{"compound": "Hf-Ta compound HfTa5", "space_group": "No. 65", "method": "r²SCAN", "energy above the hull (EAH) [meV per atom]": 79, "cohesive energy [eV/atom]": 7.62, "total DOS at the Fermi energy [per eV per atom]": 1.28, "γ_band [mJ/(mol K²)]": 18.12, "mass per unit volume [g/cc]": 16.05, "formation energy with SOC [eV/atom]": 0.070}
{"compound": "Fe-Ni-Cu compound FeNi2Cu", "space_group": "No. 47", "method": "r²SCAN", "energy above the hull (EAH) [meV per atom]": 51, "cohesive energy [eV/atom]": 4.51, "total DOS at the Fermi energy [per eV per atom]": 0.52, "γ_band [mJ/(mol K²)]": 4.92, "mass per unit volume [g/cc]": 8.87}
{"compound": "Pt-Cu-Au compound PtCu2Au", "space_group": "No. 123", "method": "r²SCAN", "energy above the hull (EAH) [meV per atom]": 5, "cohesive energy [eV/atom]": 4.35, "total DOS at the Fermi energy [per eV per atom]": 0.27, "γ_band [mJ/(mol K²)]": 2.52, "mass per unit volume [g/cc]": 15.47, "formation energy with SOC [eV/atom]": -0.128}
{"compound": "Sr-Pd-Ag compound Sr4Pd2Ag3", "space_group": "No. 12", "method": "r²SCAN", "energy above the hull (EAH) [meV per atom]": 93, "cohesive energy [eV/atom]": 3.01, "total DOS at the Fermi energy [per eV per atom]": 0.50, "γ_band [mJ/(mol K²)]": 10.53, "mass per unit volume [g/cc]": 5.76}
{"compound": "Sr-Mg-Au compound Sr2Mg6Au3", "space_group": "No. 189", "method": "r²SCAN", "energy above the hull (EAH) [meV per atom]": 100, "cohesive energy [eV/atom]": 2.62, "total DOS at the Fermi energy [per eV per atom]": 0.49, "γ_band [mJ/(mol K²)]": 12.6, "mass per unit volume [g/cc]": 5.48, "formation energy with SOC [eV/atom]": -0.437}
{"compound": "ordered Fe2CoSn0.5Si0.5", "space_group": "No. 115", "method": "r²SCAN", "energy above the hull (EAH) [meV per atom]": 136, "cohesive energy [eV/atom]": 4.60, "total DOS at the Fermi energy [per eV per atom]": 0.64, "γ_band [mJ/(mol K²)]": 6.00, "mass per unit volume [g/cc]": 8.38, "formation energy with SOC [eV/atom]": -0.092}
{"compound": "U-Ru-Zn compound URu2Zn20", "space_group": "No. 227", "method": "r²SCAN", "energy above the hull (EAH) [meV per atom]": 6, "cohesive energy [eV/atom]": 2.22, "total DOS at the Fermi energy [per eV per atom]": 0.30, "γ_band [mJ/(mol K²)]": 16.3, "mass per unit volume [g/cc]": 8.27, "formation energy with SOC [eV/atom]": -0.157, "experiment": "Sommerfeld coefficient = 187.9 mJ/(mol K²) (roughly, at a low temperature, by relaxation calorimetry, on a single crystal)"}
{"compound": "RhSi2 (rhodium silicide)", "space_group": "No. 64", "method": "r²SCAN", "energy above the hull (EAH) [meV per atom]": 80, "cohesive energy [eV/atom]": 5.42, "total DOS at the Fermi energy [per eV per atom]": 0.19, "γ_band [mJ/(mol K²)]": 1.32, "mass per unit volume [g/cc]": 6.10}
{"compound": "Cr-Fe-Pd compound CrFe4Pd", "space_group": "No. 216", "method": "r²SCAN", "energy above the hull (EAH) [meV per atom]": 87, "cohesive energy [eV/atom]": 4.34, "total DOS at the Fermi energy [per eV per atom]": 0.53, "γ_band [mJ/(mol K²)]": 7.56, "mass per unit volume [g/cc]": 8.13}
{"compound": "NdCuAl", "space_group": "P-62m", "method": "r²SCAN", "energy above the hull (EAH) [meV per atom]": 0.0, "total DOS at the Fermi energy [per eV per atom]": 0.63, "γ_band [mJ/(mol K²)]": 4.44, "mass per unit volume [g/cc]": 6.36}
{"compound": "Rh-Ag-In compound RhAgIn2", "space_group": "No. 123", "method": "r²SCAN", "energy above the hull (EAH) [meV per atom]": 114, "cohesive energy [eV/atom]": 3.49, "total DOS at the Fermi energy [per eV per atom]": 0.52, "γ_band [mJ/(mol K²)]": 4.92, "mass per unit volume [g/cc]": 10.06}
{"compound": "La-Mg-In compound LaMg5In7", "space_group": "No. 44", "method": "r²SCAN", "energy above the hull (EAH) [meV per atom]": 38, "cohesive energy [eV/atom]": 2.49, "total DOS at the Fermi energy [per eV per atom]": 0.38, "γ_band [mJ/(mol K²)]": 11.4, "mass per unit volume [g/cc]": 5.56}
{"compound": "Sr-Mg compound Sr5Mg24", "space_group": "No. 217", "method": "r²SCAN", "energy above the hull (EAH) [meV per atom]": 70, "cohesive energy [eV/atom]": 1.73, "total DOS at the Fermi energy [per eV per atom]": 0.67, "γ_band [mJ/(mol K²)]": 45.5, "mass per unit volume [g/cc]": 2.14}
{"compound": "Ti-Nb-V compound TiNb6V", "space_group": "No. 65", "method": "r²SCAN", "energy above the hull (EAH) [meV per atom]": 43, "cohesive energy [eV/atom]": 5.96, "total DOS at the Fermi energy [per eV per atom]": 1.15, "γ_band [mJ/(mol K²)]": 21.68, "mass per unit volume [g/cc]": 7.77}
{"compound": "Ti-Zn-Sn compound TiZn2Sn", "space_group": "No. 123", "method": "r²SCAN", "energy above the hull (EAH) [meV per atom]": 31, "cohesive energy [eV/atom]": 2.93, "total DOS at the Fermi energy [per eV per atom]": 0.30, "γ_band [mJ/(mol K²)]": 2.80, "mass per unit volume [g/cc]": 7.46, "formation energy with SOC [eV/atom]": -0.209}
{"compound": "L11 CuPt", "method": "r²SCAN", "energy above the hull (EAH) [meV per atom]": 0.0, "cohesive energy [eV/atom]": 4.97, "total DOS at the Fermi energy [per eV per atom]": 0.38, "γ_band [mJ/(mol K²)]": 1.78, "mass per unit volume [g/cc]": 15.77, "formation energy with SOC [eV/atom]": -0.176, "experiment": "CuPt (Fm-3m): Sommerfeld coefficient = 1.65 mJ/(mol K²) (disordered); CuPt (rhombohedral mineral, R-3m): density = 15.63 g/cm³ (calculated from X-ray cell)"}
{"compound": "YFe4B2 (yttrium iron boride)", "space_group": "No. 65", "method": "r²SCAN", "energy above the hull (EAH) [meV per atom]": 111, "cohesive energy [eV/atom]": 5.19, "total DOS at the Fermi energy [per eV per atom]": 0.34, "γ_band [mJ/(mol K²)]": 5.60, "mass per unit volume [g/cc]": 6.73}
{"compound": "Sc-Co-Pt compound Sc2Co3Pt", "space_group": "No. 166", "method": "r²SCAN", "energy above the hull (EAH) [meV per atom]": 8, "cohesive energy [eV/atom]": 5.22, "total DOS at the Fermi energy [per eV per atom]": 0.45, "γ_band [mJ/(mol K²)]": 6.36, "mass per unit volume [g/cc]": 8.69, "formation energy with SOC [eV/atom]": -0.568}
{"compound": "Sc-Ru-Pd compound Sc8Ru2Pd", "space_group": "No. 44", "method": "r²SCAN", "energy above the hull (EAH) [meV per atom]": 30, "cohesive energy [eV/atom]": 4.88, "total DOS at the Fermi energy [per eV per atom]": 1.09, "γ_band [mJ/(mol K²)]": 28.2, "mass per unit volume [g/cc]": 4.96}
{"compound": "AgMnBr4 (silver manganese bromide)", "space_group": "No. 12", "method": "r2SCAN+U+rVV10", "energy above the hull (EAH) [meV per atom]": 25, "total DOS at the Fermi energy [per eV per atom]": 0.51, "γ_band [mJ/(mol K²)]": 7.26, "mass per unit volume [g/cc]": 4.97}
{"compound": "YTiSi (yttrium titanium silicide)", "space_group": "No. 129", "method": "r²SCAN", "energy above the hull (EAH) [meV per atom]": 0.0, "cohesive energy [eV/atom]": 5.23, "total DOS at the Fermi energy [per eV per atom]": 0.40, "γ_band [mJ/(mol K²)]": 2.82, "mass per unit volume [g/cc]": 4.41}
{"compound": "YFeAl", "space_group": "Amm2", "method": "r²SCAN", "energy above the hull (EAH) [meV per atom]": 32, "cohesive energy [eV/atom]": 4.41, "total DOS at the Fermi energy [per eV per atom]": 0.57, "γ_band [mJ/(mol K²)]": 4.02, "mass per unit volume [g/cc]": 5.08}
{"compound": "La-Co-Ni-In compound La6CoNiIn2", "space_group": "No. 2", "method": "r²SCAN", "energy above the hull (EAH) [meV per atom]": 58, "cohesive energy [eV/atom]": 4.10, "total DOS at the Fermi energy [per eV per atom]": 0.79, "γ_band [mJ/(mol K²)]": 18.6, "mass per unit volume [g/cc]": 6.37}
{"compound": "Sc-Ni-Zn compound Sc3Ni3Zn", "space_group": "No. 63", "method": "r²SCAN", "energy above the hull (EAH) [meV per atom]": 23, "cohesive energy [eV/atom]": 4.39, "total DOS at the Fermi energy [per eV per atom]": 0.56, "γ_band [mJ/(mol K²)]": 9.31, "mass per unit volume [g/cc]": 5.60}